Simulation summary

r2SCAN predicts that tetragonal LuBi2O4Br (P4/mmm, tetragonal) has a percentage change in lattice constant a for a volume change of 1% of 0.17 and a percentage change in lattice constant c for a volume change of 1% of 0.66.

r2SCAN gives V5Sn (Cmmm) a DOS at the Fermi level of 0.92 per eV per atom.

HSE06 gives monoclinic Ag(BF4)2 (C2/m, monoclinic) a theoretical direct gap E_g^dir of 3.05 eV.

r2SCAN predicts that tetragonal HfFe2Al5 (I4/mmm, tetragonal) has a μ_0M of 0.45 T and a spin polarization at E_F of -63 %.

r2SCAN+rVV10 shifted to the HSE06 gap gives orthorhombic K2ZrS4 (Pbca, orthorhombic) a RI (long-wavelength limit) of 2.23, an electronic contribution to the dielectric constant of 4.98, a 589 nm refractive index of 2.40, a double refraction at long wavelengths of 0.153, a 589 nm birefringence of 0.238 and an Abbe value of 7.1.

r2SCAN+rVV10 gives monoclinic La6Ge3SeS2 (C2/m, monoclinic) a stiffness coefficient c44 of 61.2 GPa, a stiffness coefficient c55 of 30.5 GPa, a stiffness coefficient c66 of 27.9 GPa, a stiffness coefficient c15 of 15.4 GPa, a stiffness coefficient c25 of -5.8 GPa and a stiffness coefficient c35 of -7.0 GPa.

r2SCAN gives VIn3O6 (R3) (spins alternating (10-11) planes) a net magnetic moment μ of 0.00 μB per atom.

r2SCAN+rVV10 gives amorphous Ti60Pb40 oxide (remark: a learned potential made the glass) an ε_∞ of 5.01 and an ε_s of 28.5.

PET-OMat-S (machine-learned potential) predicts that cubic ScMoFe4 (F-43m, cubic) has a longitudinal sound speed in the polycrystalline material of 5.002 km s⁻¹, a polycrystalline shear wave velocity of 2.816 km s⁻¹ and a Debye temperature from elastic constants of 396.1 K.

r2SCAN predicts that tetragonal ZrRuGa5 (P4/mmm, tetragonal) has an occupation n_4p per Ga atom of 2.0 and a barycentre of the filled part of the Ga 4p band referenced to the Fermi energy of -4.02 eV.

r2SCAN+rVV10 predicts that rhombohedral GaAl2Si4As3 (R3m, rhombohedral) has a net magnetic moment μ of 0.00 μB per atom.

r2SCAN+rVV10 gives hexagonal La6PtTe2 (P-62m, hexagonal) a logarithmic volume derivative of the magnetic moment of 8.94 and a bulk modulus −V(∂P/∂V) of 47.5 GPa.

r2SCAN predicts that monoclinic Hf2Ag3In2 (C2/m, monoclinic) has a reflectance at 450 nm of 53 %, a reflectance at 550 nm of 57 %, a reflectance at 633 nm of 55 % and a reflectance at 650 nm of 56 %.

HSE06 gives Al3BO6 (Pnma) (temperature: 300) a lattice thermal conductivity along the c axis at 300 K (BTE, HSE06) of 13.90 W m⁻¹ K⁻¹.

r2SCAN gives tetragonal Ca2AgAu4Sn3 (P-4m2, tetragonal) a plasma energy ħω_p of 4.94 eV, an RMS Fermi velocity of 7.83 ×10⁵ m/s, a ρ_0λ product of 16.4 ×10⁻¹⁶ Ω m², a minimum plasma frequency of 4.44 eV, a maximum plasma frequency of 5.18 eV and a ρ × λ (best axis) of 14.4 ×10⁻¹⁶ Ω m².

MS0 predicts that NbRh3 (Pm-3m) (-2% biaxial strain in the (111) plane) has an average volume per atom of 13.9 A^3/atom. Experiment gives unstrained NbRh3 (Pm-3m) a volume of 14.43 Å³/atom (diffraction).

r2SCAN gives orthorhombic RbNpWO6 (Imma, orthorhombic) a distance to the convex hull of 69 meV/atom, a cohesive energy of 6.03 eV atom⁻¹, a density of 6.45 g/cm^3 and a ΔH_f (incl. SOC) of -2.695 eV atom⁻¹.

r2SCAN predicts that a H_{i}-O_{i} pair in A-type La2O3 has a binding energy (isolated defects minus complex) for (H_{i}-O_{i})¹⁺ formed from H_{i}¹⁺ + O_{i}⁰ of 0.01 eV and a binding energy (isolated defects minus complex) for (H_{i}-O_{i})¹⁻ formed from H_{i}¹⁺ + O_{i}²⁻ of 0.92 eV.

r2SCAN gives tetragonal Co5Al3 (P4/mmm, tetragonal) a bulk elastic modulus of 183 GPa.

r2SCAN + spin-orbit coupling predicts that Ca3Mg2Cu2As4 (P-3m1) (remark: The undoped crystal's own electrons and holes change the coefficient by 10 μV/K or more up to 10¹⁸ per cm³ at 600 K and up to 10¹⁹ at 900 K, and the second set's often at heavier doping and lower temperature too. Those values hang on the gap, and on giving electrons and holes the same relaxation time. r2SCAN usually makes a gap too narrow. HSE06 gives these bands a gap of 0.87 eV) has an undoped Seebeck coefficient at 300 K of 226 μV K⁻¹, an undoped Seebeck coefficient at 600 K of 136 μV K⁻¹ and an undoped Seebeck coefficient at 900 K of 104 μV K⁻¹.

r2SCAN predicts that the (10-10) surface of CaMgSc2Zn4 (R-3m) (5.4 Å film) has an electronic density of states near the Fermi level (within about 0.2 eV) of 0.579 states/eV per atom.

vdW-DF3-opt2 predicts that Rb2TeI6 (Fm-3m) has a unit-cell edge length a of 11.526 Å.

r2SCAN+rVV10 gives cubic CdTe(110) deposited on cubic BP(110) an ideal work of separation (W_sep) of 0.700 J m⁻², a d_min (film–substrate) of 2.40 Å and an interfacial dipole of -0.965 eV.

HSE06 predicts that trigonal RhSCl (P3m1, trigonal) has a theoretical energy gap of 2.40 eV.

HSE06 predicts that Al on Y's site next to Hf on Y's site in cubic Y2O3 (Ia-3) has a magnetic moment (q = +2) of 1 Bohr magnetons, a magnetic moment (q = +1) of 0 Bohr magnetons, a magnetic moment (q = 0) of 1 Bohr magnetons and a magnetic moment (q = -1) of 0 Bohr magnetons.

r2SCAN predicts that orthorhombic La3Zn3Si (Imm2, orthorhombic) has a maximum ρλ over the transport axes of 178 ×10⁻¹⁶ Ω m².

PBEsol gives hexagonal Sc3RuCo2Ga3 (P-62m, hexagonal) (remark: doubtful) a net magnetic moment μ of 0.06 μB per atom.

r2SCAN predicts that Ti2CoS3 (P6322) (remark: not the ground state) has a net magnetic moment μ of 0.74 μB per atom.

MACE-MPA-0 (machine-learned potential) gives tetragonal HfPtCuSi2 (I-4m2, tetragonal) a lowest zone-center optical phonon frequency (negative if imaginary) of 68.57 1/cm.

r2SCAN with HSE06 band edges predicts that the H_{i} defect in monoclinic Sr2P6O17 (P21, monoclinic) (in the growth regime where the defect forms most readily) has a formation energy (E_F = E_g/2) of 1.33 eV.

HSE06 + spin-orbit coupling predicts that conduction-band electrons in hexagonal BiTeCl (P63mc, hexagonal) has a Seebeck coefficient at 900 K and a carrier concentration of 1e+18 cm⁻³ of -452 μV K⁻¹, a Seebeck coefficient at 900 K and a carrier concentration of 1e+19 cm⁻³ of -296 μV K⁻¹ and a Seebeck coefficient at 900 K and a carrier concentration of 1e+20 cm⁻³ of -134 μV K⁻¹.

r2SCAN gives tetragonal Ba11In6O3 (I4/mcm, tetragonal) a mean atoms-in-molecules (AIM) charge on Ba of 1.15 e, a mean atoms-in-molecules (AIM) charge on In of -1.37 e and a mean atoms-in-molecules (AIM) charge on O of -1.50 e.